Calculated properties

ScHf2Sn [Cmcm], element: Sc; r2SCAN, harmonic, at constant volume; molar heat capacity at constant volume at 298 K (harmonic, r²SCAN): 96.4 J/(mol K)
Cs2AgAu [Fm-3m], element: Ag; r2SCAN+rVV10, harmonic, at constant volume; molar heat capacity at constant volume at 298 K (harmonic, r²SCAN): 99.2 J/(mol K)
Ti2Cu [I4/mmm]; r2SCAN, harmonic, at constant volume; molar heat capacity at constant volume at 298 K (harmonic, r²SCAN): 69.3 J/(mol K)
NbPdTe2 [P21/c]; r2SCAN+rVV10, harmonic, at constant volume; molar heat capacity at constant volume at 298 K (harmonic, r²SCAN): 96.0 J/(mol K)
IrRhCa [Cmcm]; r2SCAN, harmonic, at constant volume; molar heat capacity at constant volume at 298 K (harmonic, r²SCAN): 71.1 J/(mol K)
NiMgGe [Pnma]; r2SCAN, harmonic, at constant volume; molar heat capacity at constant volume at 298 K (harmonic, r²SCAN): 69.6 J/(mol K)
monoclinic WZnO4; r2SCAN, harmonic, at constant volume; molar heat capacity at constant volume at 298 K (harmonic, r²SCAN): 111.6 J/(mol K) [measured: heat capacity 109.9 J/(mol K) (301 K, adiabatic calorimetry)]
La4As3Se [Cmmm], element: Se; r2SCAN, harmonic, at constant volume; molar heat capacity at constant volume at 298 K (harmonic, r²SCAN): 193.6 J/(mol K)
Mg4Sr9Sb9 [Pbam]; r2SCAN, harmonic, at constant volume; molar heat capacity at constant volume at 298 K (harmonic, r²SCAN): 532 J/(mol K)
cubic antiperovskite Li3SeF; r2SCAN, harmonic, at constant volume; molar heat capacity at constant volume at 298 K (harmonic, r²SCAN): 108.0 J/(mol K)
LiSbF6 [R-3]; r2SCAN, harmonic, at constant volume; molar heat capacity at constant volume at 298 K (harmonic, r²SCAN): 160.0 J/(mol K)
Zn7MgSe8 [C2]; r2SCAN, harmonic, at constant volume; molar heat capacity at constant volume at 298 K (harmonic, r²SCAN): 378 J/(mol K)
HfVSi [P4/nmm]; r2SCAN, harmonic, at constant volume; molar heat capacity at constant volume at 298 K (harmonic, r²SCAN): 65.7 J/(mol K)
In4SbAs3 [P-43m]; r2SCAN+rVV10, harmonic, at constant volume; molar heat capacity at constant volume at 298 K (harmonic, r²SCAN): 190.4 J/(mol K)
CdHg2Te2Se [Cmc2_1]; r2SCAN+rVV10, harmonic, at constant volume; molar heat capacity at constant volume at 298 K (harmonic, r²SCAN): 146.4 J/(mol K)
W4TiSi3 [I4/mcm]; r2SCAN, harmonic, at constant volume; molar heat capacity at constant volume at 298 K (harmonic, r²SCAN): 175.2 J/(mol K)
LaAlO3 [C2/c]; r2SCAN, harmonic, at constant volume; molar heat capacity at constant volume at 298 K (harmonic, r²SCAN): 92.0 J/(mol K) [measured: La2Al2O6 (R-3c): heat capacity 185.29 J/(mol K) (298 K)]
Ni3Si4 [R-3m], element: Ni; r2SCAN, harmonic, at constant volume; molar heat capacity at constant volume at 298 K (harmonic, r²SCAN): 151.2 J/(mol K)
Ti3CN2 [Immm]; r2SCAN, harmonic, at constant volume; molar heat capacity at constant volume at 298 K (harmonic, r²SCAN): 106.8 J/(mol K)
zinc-blende InAs; r2SCAN+rVV10, harmonic, at constant volume; molar heat capacity at constant volume at 298 K (harmonic, r²SCAN): 47.4 J/(mol K) [measured: heat capacity 47.6 J/(mol K) (273 K)]
CsTe2O6 [R-3m]; r2SCAN, harmonic, at constant volume; molar heat capacity at constant volume at 298 K (harmonic, r²SCAN): 177.3 J/(mol K)
SrGeB2O6 [R-3]; r2SCAN, harmonic, at constant volume; molar heat capacity at constant volume at 298 K (harmonic, r²SCAN): 154 J/(mol K)
Cd7Te6S [R3m]; r2SCAN, harmonic, at constant volume; molar heat capacity at constant volume at 298 K (harmonic, r²SCAN): 340 J/(mol K)
Ga11ZnCo4 [P2/m]; r2SCAN, harmonic, at constant volume; molar heat capacity at constant volume at 298 K (harmonic, r²SCAN): 374 J/(mol K)
Ni4UP2 [P4_2/mnm]; r2SCAN, harmonic, at constant volume; molar heat capacity at constant volume at 298 K (harmonic, r²SCAN): 159.6 J/(mol K)
NbLaN2 [R-3m]; r2SCAN, harmonic, at constant volume; molar heat capacity at constant volume at 298 K (harmonic, r²SCAN): 82.4 J/(mol K)
PbTlHf12Ge4C6 [P-6]; r2SCAN, harmonic, at constant volume; molar heat capacity at constant volume at 298 K (harmonic, r²SCAN): 514 J/(mol K)
TaBaO3 [Pm-3m]; r2SCAN, harmonic, at constant volume; molar heat capacity at constant volume at 298 K (harmonic, r²SCAN): 101.5 J/(mol K)
Mg6SiO8 [Fm-3m]; r2SCAN, harmonic, at constant volume; molar heat capacity at constant volume at 298 K (harmonic, r²SCAN): 260 J/(mol K)
Sc3CoO6 [R-3]; r2SCAN, harmonic, at constant volume; molar heat capacity at constant volume at 298 K (harmonic, r²SCAN): 183 J/(mol K)
NbTi3C [C2/m]; r2SCAN, harmonic, at constant volume; molar heat capacity at constant volume at 298 K (harmonic, r²SCAN): 105.5 J/(mol K)
Al2Ca3O6 [I4/mmm], element: O; r2SCAN, harmonic, at constant volume; molar heat capacity at constant volume at 298 K (harmonic, r²SCAN): 206 J/(mol K) [measured: Al2Ca3O6 (Pa-3): heat capacity 202 J/(mol K) (powder, 298 K, adiabatic calorimetry)]